Simulation summary

crystal; space group; case; measured; functional; result
Rb2PdC2; P-3m1; -; -; PET-OMAD-S (machine-learned potential); "average linear CTE at room temperature 21.19 ×10⁻⁶ K⁻¹; thermodynamic Grüneisen parameter γth at room temperature 1.180; heat capacity at constant pressure (300 K) 108.30 J/(mol K); entropy at 298.15 K 182.95 J/(mol K)"
Sm₂InGe₂; P4/mbm; -; -; PBEsol, harmonic; "harmonic lattice entropy at 298 K from PBEsol phonons 203.5 J/(mol K); PBEsol-calculated frequency of the lowest-lying cell-doubling phonon (negative for an unstable mode) 47 1/cm; highest Γ-point phonon frequency without LO-TO splitting (PBEsol) 220 1/cm; average phonon wavenumber in GGA-PBEsol 121 1/cm; ZPE (PBEsol) 22.5 meV per atom; ratio of upper to lower edge frequency of the lowest phonon band gap (PBEsol, 1 if no gap) 1.1"
cubic perovskite SrRuO₃; -; double counting: following, kelvin: 600; "SrRuO3 (Pnma): Sommerfeld coefficient = 33 mJ/(mol K²); SrRuO3 (phase not stated): band gap = 0 eV (metallic, no gap)"; PBEsol+DMFT at 600 K, paramagnetic; "energy gap from paramagnetic DMFT 0.0 eV; m*/m_band (DMFT) 2.3; Sommerfeld constant per formula unit calculated within DMFT 39.3 mJ/(mol K²); largest screened local moment along one axis from paramagnetic DMFT 1.1 μB; maximum instantaneous local moment along a single axis (DMFT) 1.79 μB"
ordered SrTe₀.₅Se₀.₅; P4/mmm; -; -; DFT-PBEsol; "average linear CTE at room temperature 15.96 ×10⁻⁶ K⁻¹; thermodynamic Grüneisen parameter γth at room temperature 1.554; heat capacity at constant pressure (300 K) 49.86 J/(mol K); entropy at 298.15 K 88.06 J/(mol K)"
ZnO; F4̄3m; -; "ZnO (P63mc): linear thermal expansion coefficient = 3 10⁻⁶/K (ceramic, 298 K, 0.5% porosity), Grüneisen parameter = 0.81, heat capacity = 41.1 J/(mol K) (298 K); ZnO (wurtzite, P63mc): standard entropy = 43.9 J/(mol K)"; DFT-PBEsol; "average linear CTE at room temperature 3.505 ×10⁻⁶ K⁻¹; thermodynamic Grüneisen parameter γth at room temperature 0.542; heat capacity at constant pressure (300 K) 40.26 J/(mol K); entropy at 298.15 K 45.10 J/(mol K)"
LiTlO₂; I4₁/amd; -; -; r²SCAN, harmonic; "upper edge divided by lower edge of the lowest-frequency gap in the r2SCAN phonon spectrum (set to 1 without a gap) 1; zero-point energy (r2SCAN) 44.0 meV per atom; vib. entropy (298 K, r2SCAN) 118.4 J/(mol K)"
SmCu₂Ge₂; I4/mmm; -; -; PBEsol, quasi-harmonic to first order, at constant pressure, with the electrons' part, if any; isobaric heat capacity Cp at room temperature (PBEsol) 122.0 J/(mol K)
SrCaTl14; P-6m2; -; -; PBEsol, quasi-harmonic to first order, at constant pressure, with the electrons' part, if any; isobaric heat capacity Cp at room temperature (PBEsol) 424 J/(mol K)
AlB2-type ZrB2; P6/mmm; at 10 GPa; ZrB2 (P6/mmm) at ambient pressure: standard entropy = 35.9 J/(mol K) (298 K); DFT (LDA); entropy at 298.15 K 32.49 J/(mol K)
NdZrAs; P4/nmm; -; -; PBEsol, harmonic; "ratio of upper to lower edge frequency of the lowest phonon band gap (PBEsol, 1 if no gap) 1; ZPE (PBEsol) 26.4 meV per atom; harmonic lattice entropy at 298 K from PBEsol phonons 109.8 J/(mol K); harmonic Cv(298 K) from PBEsol 71.7 J/(mol K)"
AlB2-type NbB₂; P6/mmm; -; linear thermal expansion coefficient = 8 10⁻⁶/K (300 to 1300 K), linear thermal expansion coefficient = 5.51 10⁻⁶/K (polycrystal, in the basal plane, 298 to 1023 K, high-temperature X-ray diffraction), linear thermal expansion coefficient = 8.5 10⁻⁶/K (powder, along c, 300 K, high-temperature X-ray diffraction), heat capacity = 47.78 J/(mol K); DFT-PBEsol; "min. optical phonon freq. at Γ (imag. as negative) 436.2 1/cm; average linear CTE at room temperature 5.620 ×10⁻⁶ K⁻¹; basal-plane linear expansion coefficient α⊥ at room temperature 3.012 ×10⁻⁶ K⁻¹; linear thermal expansivity along c at room temperature 10.84 ×10⁻⁶ K⁻¹; thermodynamic Grüneisen parameter γth at room temperature 1.705; heat capacity at constant pressure (300 K) 49.50 J/(mol K)"
RbVCl₆; R3̄; element: Rb; -; a learned potential, harmonic, on a structure that the potential relaxed and DFT didn't; "upper-to-lower edge frequency ratio of the lowest phonon band gap (machine-learning potential, 1 if no gap) 1.41; ZPE (MLIP) 30.1 meV per atom; vibrational entropy at 298 K by a learned potential 303.2 J/(mol K); rubidium phonon band centre from a machine-learned interatomic potential 58 1/cm; 1D u_rms (Rb, 298 K, ML potential) 0.201 Å"